Computed values

Formula & Symmetry & System & Functional & Calculated energy band gap [eV] & measured \\
\hline
ordered MgS$_{0.2}$Se$_{0.8}$ & Immm & - & rVV10 & 1.73 & - \\
A15 Fe & Pm-3n & +2.4% biaxial strain in the (001) plane & optB86b-vdW & 0.00 & unstrained Fe (phase not stated): band gap 0 eV (a metal, no gap) \\
Mo$_{4}$Bi$_{3}$YN$_{12}$ & C2 & - & r²SCAN & 1.24 & - \\
AlIn$_{5}$N$_{3}$As$_{3}$ & P31m & - & HSE06 & 0.00 & - \\
Sn$_{2}$PdMg$_{2}$ & I4$_{1}$/amd & - & r²SCAN & 0.00 & - \\
TaOI$_{2}$ & C2/m & - & r2SCAN+rVV10 & 1.11 & - \\
HgCu$_{2}$SiSe$_{4}$ & I$\bar{4}$2m & - & HSE06 & 0.95 & - \\
C$_{12}$H$_{6}$N$_{2}$O$_{2}$S & P2$_{1}$/c & at 4 gigapascals & PBE0 & 3.30 & - \\
Ra2YMoO6 & Immm & - & r2SCAN+U & 0.78 & - \\
ε-tricopper antimonide & - & - & r²SCAN & 0.00 & - \\
C$_{12}$H$_{12}$Eu$_{2}$O$_{16}$ & P$\bar{1}$ & - & HSE06 & 2.82 & - \\
K2AgEuCl6 & R-3m & - & HSE06 & 1.12 & - \\
BiSn$_{3}$Sc$_{2}$ & I4$_{1}$/amd & - & r²SCAN & 0.00 & - \\
AlAg$_{3}$La$_{2}$ & Fmmm & +4.5% shear, axes [001] and [010] & r²SCAN & 0.00 & - \\
Zn$_{8}$Cd$_{3}$ & C2/m & - & HSE06 & 0.00 & - \\
AgBaPSe$_{4}$ & I$\bar{4}$ & using the BaAgPS$_{4}$ cell parameters & HSE06 & 2.33 & - \\
chalcopyrite copper indium telluride & - & - & an optimally tuned hybrid with spin-orbit coupling & 0.89 & band gap 1.06 eV \\
ordered CuAlTe$_{1.5}$S$_{0.5}$ & C2 & - & HSE06 & 2.05 & - \\
β-beryllium iodide & - & - & PBE+D3 & 3.88 & - \\
MgV$_{4}$O$_{20}$P$_{4}$ & P1 & - & HSE06 & 2.12 & - \\
AgAl$_{0.5}$In$_{0.5}$O$_{2}$ & R$\bar{3}$m & randomly mixed alloy & HSE06 & 2.17 & - \\
Mg2SiO4 & Fddd & - & HSE06 & 5.99 & Mg2SiO4 (forsterite, Pnma): band gap 8.8 eV \\
Ga$_{5}$InBSb$_{7}$ & R3m & - & r²SCAN & 0.00 & - \\
Ca3Fe2O4Cl2 & I4/mmm & on the lattice of Sr3Fe2O4Cl2 & PBEsol+DMFT & 1.35 & - \\